Li2IrN (space group P4/mmm) | r2SCAN meta-GGA | calculated electronic band gap 0.00 eV
ErRuSn (space group No. 62) | DFT (PBE) | density 10.22 g cm⁻³ | ΔE vs. competing phases 14 meV/atom | electronic DOS g(E_F) 0.61 per eV per atom
ScInAlN₃ (space group No. 156) | MS2 | calculated minimum direct energy gap 2.661 eV
Y₃Zn₆Ga₅ (space group No. 71) | r2SCAN meta-GGA | density 6.70 g cm⁻³ | ΔE vs. competing phases 23 meV/atom | cohesive energy (E_coh) 3.04 eV atom⁻¹ | electronic DOS g(E_F) 0.28 per eV per atom
Mg₆Bi₃Sb (space group No. 8) | PET-OMAD-S (machine-learned potential) | mean atomic volume 27.1 A^3/atom
MgCdS₂ (space group No. 26) | r2SCAN+rVV10 | density 3.51 g cm⁻³ | ΔE vs. competing phases 26 meV/atom | cohesive energy (E_coh) 3.54 eV atom⁻¹
Li17Nb3Rh2Te8 (space group P4/nmm) | DFT (PBEsol) | net spin moment 0.00 μB/atom
KLaTe₂ (space group No. 166) | rSCAN | reciprocal of the direction-averaged inverse hole effective mass 0.519 m_e
Si3H, sheet, two layers, parallel, H over a hollow | PBE0@PBE | calculated minimum direct energy gap 2.764 eV
LiRhBeGe (space group F-43m) | PBEsol with the coupling to phonons | Sommerfeld constant γ 8.29 mJ/(mol K²)
K₂Zn₆O₇ (space group No. 136), (100)-plane biaxial strain: +0.75% | r2SCAN meta-GGA (remark: doubtful) | reciprocal of the direction-averaged inverse hole effective mass 1.439 m_e
Co₂TeO₆ (space group No. 14) | r2SCAN+U+rVV10 | max. atomic moment 2.80 μ_B | spontaneous magnetization 0.00 T
Fe₂OF₄·4H₂O (space group No. 12) | r2SCAN+U+rVV10 | min(E_non-FM) − E_FM -203 meV per magnetic atom
L12 ScRh₃ | PBEsol with the coupling to phonons | Sommerfeld constant γ 12.60 mJ/(mol K²)
ZrLi (space group No. 221), lattice fixed to that of ZrRu | MACE-MPA-0 (machine-learned potential) (remark: without LO-TO splitting) | ω_max(Γ) 405 cm^-1
La₂Rh₇ (space group No. 166) | r2SCAN meta-GGA | net spin moment 0.00 μB/atom
CsScTiO₄ (space group No. 11) | r2SCAN+rVV10 | modulus of elasticity in shear 32 GPa | elastic modulus 84 GPa
LiCaH3 (space group R-3c) | G0W0 from HSE06 | lowest direct HSE06+G0W0 bandgap 4.75 eV | G0W0 offset of the lowest direct gap above the band gap (HSE06 starting point) 0.03 eV
zinc oxide, +1.6% biaxial (0001) strain at constant perpendicular cell length | DFT (PBEsol) | reciprocal of the direction-averaged inverse hole effective mass 0.372 m_e | strain energy E_s 5.656 meV/atom | half-trace of the in-plane stress tensor (compression negative) 4.934 GPa [experiment: unstrained ZnO (wurtzite, P63mc): hole mass = 0.59 m_e]
BiCrCl₆ (space group No. 173) | r2SCAN+U+rVV10 | ΔH_f -1.17 eV atom⁻¹
Hf₃MoN₄ (space group No. 187) | DFT (PBEsol) (remark: without LO-TO splitting) | ω_max(Γ) 635 cm^-1
Ga2AlPSb2 (space group I-4m2) | HSE06@PBE | calculated minimum direct energy gap 1.265 eV
BaZn2P2 (space group I4/mmm) | HSE06 hybrid DFT | calculated minimum direct band gap 1.00 eV
SiGe₇ (space group No. 215) | PET-OMAD-S (machine-learned potential) | mean atomic volume 22.4 A^3/atom
Ba(OH)₂·H₂O (space group No. 44) | r2SCAN+rVV10 | density 3.82 g cm⁻³ | ΔE vs. competing phases 41 meV/atom | cohesive energy (E_coh) 4.13 eV atom⁻¹ [experiment: Ba(OH)2(H2O) (phase not stated): density = 3.743 g/cm³ (powder, relative density)]
In₆Te₂Se₃S (space group No. 8), ultrathin sheet, layer number N = 1 | PBE+D3(BJ) | cleavage energy E_cl 0.28 J/m²
MgBeSe₂ (space group No. 156) | DFT (PBEsol) | C13 36.24 GPa | C33 130.4 GPa | C44 16.58 GPa | Poisson's ratio (Hill) 0.325 | polycrystalline longitudinal elastic wave velocity v_l 4.896 km/s | polycrystalline transverse sound velocity 2.495 km/s
Ge₂Sb₂S₅ (space group No. 164) | rev-vdW-DF2 | reciprocal of the direction-averaged inverse hole effective mass 0.356 m_e
4H-SiC, doped with 10^16.1 cm⁻³ Be, grown at 2000 °C with anion share 1 | r2SCAN | acceptor transition level relative to the VBM 0.282 eV | log10 of the solubility limit in cm⁻³ 18.57 | dopant chemical potential relative to saturation -1.04 eV
SrNiCuSi (space group No. 160) | DFT (PBEsol) | mean atomic volume 18.5 A^3/atom
3R-ScCuO₂, (10-10)-plane biaxial strain: +2% | PET-MAD-S 1.6 (machine-learned potential) | mean atomic volume 13.0 A^3/atom [experiment: unstrained ScCuO2 (R-3m): volume = 12.75 Å³/atom (diffraction)]
manganese(II) bromide (space group No. 164) | r2SCAN+U (remark: or more) | maximum directional electron effective mass 50 m_e | m_h* along the heaviest direction 50 m_e